First-principles data

Crystal, Space group, System, Functional, Remark, Result, experimental value
PrBa2SbO6, #148, conduction electrons, HSE06 hybrid DFT, -, "highest power factor over relaxation time (with a coefficient of at least 100 microvolt per K, 300 K) 9.5 ×10¹⁰ W/(m K² s)", -
InGa2P2Bi, #8, -, HSE06 hybrid DFT, -, calculated band gap 0.3 eV, -
Bi3RuCo5Mn3, #44, -, HSE06 hybrid DFT, -, magnetic moment 1.7 μB per atom, -
InV5, #65, -, r2SCAN meta-GGA, -, elastic constant (C44) 83.1 GPa; elastic constant (C55) 106 GPa; elastic constant (C66) 57.3 GPa, -
NiYGe3, #65, -, r2SCAN meta-GGA, -, shear modulus 68.1 GPa; Young's modulus 168 GPa; Poisson ratio 0.24; density 6.80 g/cm³; hydrostatic bulk modulus 105 GPa; universal anisotropy index 0.20, -
Ti8ON4, #115, -, r2SCAN meta-GGA, -, magnetic moment 0.0 μB per atom, -
garnet Al5Y3O12, -, "migration of the Zr interstitial, charge state +4", r2SCAN meta-GGA, "In r2SCAN a form with the displaced host atom further from the guest, or the host further rearranged, lies up to 0.2 eV below the lowest compact form", migration barrier (in all three dimensions) 1.95 eV, -
SrSi6N8, #44, -, r2SCAN meta-GGA, -, elastic constant (C44) 84.9 GPa; elastic constant (C55) 132 GPa; elastic constant (C66) 93.5 GPa, -
FeNbGe, #129, -, r2SCAN meta-GGA, -, interband ε2 (0.5 eV) 61; interband ε2 (0.75 eV) 46; interband ε2 (1 eV) 42; interband ε2 (1.25 eV) 40; interband ε2 (1.5 eV) 31; interband ε2 (2 eV) 23, -
Pb2Rb3Br3Cl4, #44, -, r2SCAN + spin-orbit coupling, -, valence spin splitting 3 meV; valence spin splitting coefficient α 0.06 eV Å; conduction spin splitting 72 meV; conduction spin splitting coefficient α 1.3 eV Å, -
V3Ru4Cu, R-3m, -, r2SCAN meta-GGA, -, interband ε2 (3 eV) 34; interband ε2 (5 eV) 11, -
amorphous Si-Ti-O (cation ratio Si:Ti = 95:5), -, -, r2SCAN+rVV10, a learned potential made the glass; the cells have voids, Cahill-Pohl minimum thermal conductivity at 300 K 1.0 W/(m K); Cahill-Pohl minimum thermal conductivity at high temperature 1.2 W/(m K); longitudinal speed of sound 5.79 km/s; transverse speed of sound 3.52 km/s, -
3R-NbSe2, #160, -1% biaxial strain in the (0001) plane, DFT-LDA, -, volume 20 Å³ per atom, unstrained NbSe2 (R3m): volume = 21.62 Å³/atom (diffraction)
RhSmSi3, #107, -, r2SCAN meta-GGA, -, formation energy -0.8 eV per atom, -
VCrS3, #11, -, r2SCAN meta-GGA, -, mean field temperature 648 K; Curie Weiss temperature 148 K; magnon bandwidth 320 meV; fastest magnon speed 8.4 km/s; slowest magnon speed 3.7 km/s, -
Cu2B2SeS3, C2, electrons, r2SCAN + spin-orbit coupling, -, "highest power factor over relaxation time (with a coefficient of at least 100 microvolt per K, 300 K) 4.1 ×10¹⁰ W/(m K² s); highest power factor over relaxation time (with a coefficient of at least 100 microvolt per K, 600 K) 23 ×10¹⁰ W/(m K² s)", -
Ti2Ca3O7, #36, H at an interstitial site (H_i), DD-RSH-CAM, -, transition level above valence band (+1/-1) 4.64 eV; transition level below conduction band (+1/-1) 0.65 eV, -
diamond cubic Si, -, Sn–vacancy pair (V_Si–Sn_Si), r2SCAN meta-GGA, the host may rearrange around v_Si(-2), binding energy (positive if they attract) (Sn_Si(0) + v_Si(-2) → Sn_Si–v_Si(-2)) 1.32 eV, -
PbSe, Cmcm, -, r2SCAN + spin-orbit coupling, "The undoped crystal's own electrons and holes change the coefficient by 10 μV/K or more up to 10¹⁹ per cm³ at 900 K, and the second set's often at heavier doping and lower temperature too. Those values hang on the gap, and on giving electrons and holes the same relaxation time. r2SCAN usually makes a gap too narrow. HSE06 gives these bands a gap of 0.88 eV", undoped conductivity over relaxation time (600 K) 0.011 ×10¹⁸ per Ω m s; undoped conductivity over relaxation time (900 K) 0.23 ×10¹⁸ per Ω m s, -
Rh3Lu5, #193, -, r2SCAN meta-GGA, -, magnetisation 0.038 T; spin polarisation at Fermi level 10 %, -
C34H20CaO8, #2, -, r2SCAN+rVV10, -, mean Bader basin volume (Ca) 11.9 Å³; mean Bader basin volume (H) 6.1 Å³; mean Bader basin volume (C) 10.2 Å³; mean Bader basin volume (O) 17.4 Å³, -
MnMgBi2O6, #146, -, r2SCAN+U and HSE06, signs depend on the cell's orientation, piezoelectric strain coefficient (d11) 9.1 pC/N; piezoelectric strain coefficient (d14) 15.5 pC/N; piezoelectric strain coefficient (d15) 60.6 pC/N; piezoelectric strain coefficient (d22) 18.1 pC/N; piezoelectric strain coefficient (d31) 3.2 pC/N; piezoelectric strain coefficient (d33) 16.4 pC/N, -
Al7Co2Fe2, #12, -, r2SCAN + spin-orbit coupling, -, "orbital moments (spins along b, Co) 0.039 μB", -
Ni4TeS3, #6, +1.5% uniaxial strain along [100], rVV10, -, lowest optical phonon at the zone centre (negative if imaginary) 70.87 cm⁻¹, -
V6WRu5, Cmmm, -, r2SCAN meta-GGA, -, mean Bader basin volume (V) 9.4 Å³; mean Bader basin volume (W) 17.6 Å³; mean Bader basin volume (Ru) 17.7 Å³, -
W4Ta, #87, -, HSE06 hybrid DFT, -, lowest optical phonon at the zone centre (negative if imaginary) 152.1 cm⁻¹, -
AlIrCoFe, #216, -, r2SCAN meta-GGA, -, shear modulus 100 GPa; Young's modulus 261 GPa; Poisson ratio 0.30; density 10.9 g/cm³; hydrostatic bulk modulus 220 GPa; universal anisotropy index 1.1, -
ZnCu2SiTe2Se2, #5, (100) slab, "HSE06, as a correction to r2SCAN+rVV10", about 0.6 eV more on a face of like energy, surface ionisation energy by HSE06 at the most stable face 4.96 eV; surface electron affinity by HSE06 3.40 eV, -
topaz-OH (Al2SiO6H2), #62, -, vdW-DF2, -, volume 9 Å³ per atom, -
BaZn2As2O8, #14, "Mo-on-As substitution (Mo_As), site 4e at 0.45 0.7 0.07, in the growth that favours it most", r2SCAN with HSE06 band edges, -, formation energy with Fermi level at valence band top (charge +1) -2.62 eV; formation energy with Fermi level at valence band top (charge 0) 1.66 eV; formation energy with Fermi level at valence band top (charge -1) 6.92 eV, -
amorphous SiB0.127N0.139 (2.330 g/cc), -, -, r2SCAN+rVV10, a learned potential made the glass, Cahill-Pohl minimum thermal conductivity at 300 K 1.1 W/(m K); Cahill-Pohl minimum thermal conductivity at high temperature 1.4 W/(m K); longitudinal speed of sound 7.93 km/s; transverse speed of sound 4.61 km/s, -
BeCsBr3, #12, -, PET-OMat-S (machine-learned potential), -, elastic Debye temperature 94.88 K, -